At the HSE06 level, NiFeNbO₄F₂ [Pm] shows a theoretical minimum direct band gap of 3.35 eV. At the r2SCAN level, La₃Cu₄Zn₇ [C2/m] shows an interband ε_2 at 3 eV of 8.9 and an interband ε_2 at 5 eV of 6.9. According to r2SCAN shifted to the HSE06 gap, Na₅PuO₆ [C2/m] has a refractive index in the long-wavelength limit of 1.94, an ion-clamped dielectric constant of 3.77, an index of refraction at 589 nm of 2.03, a double refraction at long wavelengths of 0.009, a birefringence at 589 nm of 0.013 and an Abbe value of 13. According to r2SCAN with HSE06 band edges, Ge on the Mg site in Mg₂Ge₃O₈ [C2/m] (remark: further charges may be stable) has a no-phonon line energy for hole trapping by the defect in charge state 0 of 3.42 eV, a Franck–Condon shift for hole capture at charge 0 of 1.25 eV, a mean phonon energy ħω for hole capture at q = 0 of 66 meV, a HR factor S, lower limit (h⁺ capture, charge state 0) of 18.9, a classical nonradiative hole-trapping barrier (defect charge 0 before capture) of 0.95 eV and a PL peak position for radiative hole capture by the 0 charge state of 2.18 eV. According to PET-OMat-S (machine-learned potential), TaWV₄ [Cmmm] has a wavenumber of the lowest-lying optical phonon at the Brillouin zone centre (negative if imaginary) of 120.6 1/cm. At the r2SCAN level, Ru₃Pt₂Ni [P4/mmm] (+1.5% biaxial strain in the (100) plane) shows a DOS within ~0.2 eV of E_F of 1.240 states/eV per atom, a ΔE vs. the undeformed cell of 9.430 meV per atom and an average in-plane stress (σ_xx + σ_yy)/2 (tensile > 0) of 7.169 GPa. According to RPBE, HfTa₂N [P4/nmm] (compare: mixture) has a RPBE equilibrium volume of 15.58 A^3/atom and a RPBE enthalpy of formation ΔH_f at 0 K of -0.706 eV atom⁻¹. According to r2SCAN+rVV10, Sn5Sb4Se [I4/mmm] has an occupied Sb 5p band center relative to the Fermi level of -3.02 eV, a number of 4p electrons per selenium atom in filled states of 4.5 and an occupied Se 4p band center relative to the Fermi level of -3.37 eV. At the r2SCAN+rVV10 with HSE06 band edges level, Cu on Zn's site in AgCuZnSiTe4 [I-4] (in the growth that favours it most) shows a formation energy in the 0 charge state with the Fermi level at the valence band maximum of 0.31 eV and a formation energy in the -1 charge state with the Fermi level at the valence band maximum of 0.35 eV. According to r2SCAN+rVV10, γ-lead orthovanadate has a magnetic moment of 0.00 μB per atom. According to r2SCAN+rVV10, NbSbF₁₀ [P-1] has an elastic constant C45 of 0.7 GPa, an elastic constant C46 of -1.7 GPa and an elastic constant C56 of -1.1 GPa. At the r2SCAN level, Sc₂RhB₆ [Pbam] shows an ε′(633 nm) of 9.1 and an optical dielectric constant (imaginary part, 633 nm) of 17. According to r2SCAN, Ni₇Ge₃ [C2/m] has a Ni 3d partial density of states at the Fermi level per eV per Ni atom of 0.53, a Ge 4s partial density of states at the Fermi level per eV per Ge atom of 0.040 and a Ge 4p partial density of states at the Fermi level per eV per Ge atom of 0.26. Measurements on LaNbO4 (C2/c) find a band gap of 4.35 eV (monoclinic fergusonite, powder, UV-vis diffuse reflectance). According to rSCAN, m-lanthanum niobate has a theoretical minimum direct band gap of 4.358 eV. At the r2SCAN level, Hf₂Ni₁₂P₇ [P-6] shows an elastic shear modulus of 78.9 GPa, a Young's modulus of 210 GPa, a Poisson ratio of 0.33, a ρ_calc of 8.66 g cm⁻³, a B of 210 GPa and a universal anisotropy index A^U of 0.01. At the r2SCAN level, YbAg₃Al₂ [Cmmm] shows a number of 3p electrons per aluminum atom in filled states of 2.6 and an occupied Al 3p band center relative to the Fermi level of -3.16 eV. According to PBEsol+D3(BJ), Mg₆Bi₂N [Fm-3m] (remark: doubtful) has a DOS within ~0.4 eV of E_F of 0.348 states/eV per atom. At the r2SCAN+SOC level, free holes in P (phosphorus) [P-3m1] (remark: The undoped crystal's own electrons and holes change the coefficient by 10 μV/K or more up to 10¹⁹ per cm³ at 600 K and up to 10²⁰ at 900 K, and the second set's often at heavier doping and lower temperature too. Those values, of which some even have their sign reversed, hang on the gap, and on giving electrons and holes the same relaxation time. r2SCAN usually makes a gap too narrow. HSE06 gives these bands a gap of 0.81 eV) shows a Seebeck coefficient S at T = 900 K and doping concentration 1e+18 cm⁻³ of -126 μV/K, a Seebeck coefficient S at T = 900 K and doping concentration 1e+19 cm⁻³ of -69 μV/K, a Seebeck coefficient S at T = 900 K and doping concentration 1e+20 cm⁻³ of 200 μV/K and a Seebeck coefficient S at T = 900 K and doping concentration 1e+21 cm⁻³ of 87 μV/K. According to r2SCAN, RbCr₂RhO₈ [C2/m] has an E_above_hull of 0.0 meV per atom, a cohesive energy (E_coh) of 4.74 eV atom⁻¹ and a ρ_calc of 3.75 g cm⁻³. According to r2SCAN, Cu₂Ga₂SeS₃ [C2] has a largest eigenvalue of κ_lat (r2SCAN, phonon BTE, T = 300 K) of 10.03 W/(m K). At the r2SCAN+rVV10 level, CaPdBi3 [Amm2] shows an interband ε_2 at 0.5 eV of 105, an interband ε_2 at 0.75 eV of 69, an interband ε_2 at 1 eV of 43, an interband ε_2 at 1.25 eV of 35, an interband ε_2 at 1.5 eV of 26 and an interband ε_2 at 2 eV of 20. At the r2SCAN+rVV10 level, InSb₂Se [P2₁/m] shows a ρλ figure of merit along the worst transport axis of 246 ×10⁻¹⁶ Ω m². At the r2SCAN+U level, orthorhombic YMnO3 [Pnma] shows an elastic shear modulus of 78 GPa and a Young's modulus of 204 GPa. At the r2SCAN level, La₂Mn₂Zn₁₅ [R-3m] shows a formation energy of -0.27 eV atom⁻¹.